Crystal & Space group & Theory & Result & experiment \\
\hline
Ca2Sn3O8 & P6_3mc, no. 186 & HSE06 & computed Eg (direct) 3.95 eV; computed E_gap with SO coupling 3.92 eV; computed direct band gap with SOC 3.95 eV & - \\
SbSeI (antimony selenoiodide) & Pnma, no. 62 & r²SCAN+rVV10 & computed Eg (direct) 1.67 eV & - \\
ilmenite sodium antimonate & - & r²SCANh & computed Eg (direct) 4.79 eV; volumetric mass density 4.99 g/cm^3; formation energy with respect to competing phases -86 meV atom⁻¹ & band gap = 3.6 eV (ilmenite), density = 4.82 g/cm³ (brizziite, specific gravity) \\
K2CaVCl6 & Fm-3m, no. 225 & HSE06 & computed Eg (direct) 4.27 eV & - \\
SnN2F4 & P-1, no. 2 & r²SCAN+rVV10 & computed Eg (direct) 5.08 eV; computed E_gap with SO coupling 4.67 eV & - \\
breathing pyrochlore CuGaCr4S8 & - & HSE06 & computed Eg (direct) 1.63 eV & - \\
K2PoTeO6 & Fm-3m, no. 225 & HSE06 & computed Eg (direct) 3.22 eV; computed E_gap with SO coupling 1.69 eV; computed direct band gap with SOC 2.96 eV & - \\
ordered Ga0.25Al0.75N & Pm, no. 6 & HSE06 & computed Eg (direct) 4.93 eV & Ga0.25Al0.75N (alloy, wurtzite, P63mc): band gap = 5.25 eV (film, 300 K, deep-UV photoluminescence) \\
ZnGaAlSiN4 & Pc, no. 7 & HSE06 & computed Eg (direct) 4.83 eV; computed E_gap with SO coupling 4.72 eV; volumetric mass density 4.83 g/cm^3; formation energy with respect to competing phases 0 meV atom⁻¹ & - \\
zinc-blende magnesium selenide & F-43m, no. 216 & HSE06+D3 & computed Eg (direct) 3.82 eV; computed E_gap with SO coupling 3.68 eV; volumetric mass density 3.40 g/cm^3; formation energy with respect to competing phases 92 meV atom⁻¹ & band gap = 4.05 eV (zinc blende, 300 K); MgSe (rock salt, Fm-3m): density = 4.2 g/cm³ \\
Sr2AlO3F & P4/nmm & r2SCAN & computed Eg (direct) 4.93 eV & - \\
BaMgS2 & Pmmn, no. 59 & GW (G0W0 from r²SCAN) & computed Eg (direct) 3.98 eV; quasiparticle weight at the valence band maximum 0.78; spectral weight of the quasiparticle peak at the CBM 0.83; computed E_gap with SO coupling 3.97 eV; computed direct band gap with SOC 3.97 eV & - \\
HP2-SiS2 & P21/c & HSE06 & computed Eg (direct) 3.86 eV; computed E_gap with SO coupling 3.86 eV & - \\
alpha-molybdenum trichloride & C2/m, no. 12 & HSE06 & computed Eg (direct) 3.63 eV & - \\
YMgInCl6 & P-31c & r²SCAN+rVV10 & computed Eg (direct) 3.83 eV & - \\
GeSi2As4 & I-42m & HSE06 & computed Eg (direct) 0.99 eV; computed E_gap with SO coupling 0.47 eV & - \\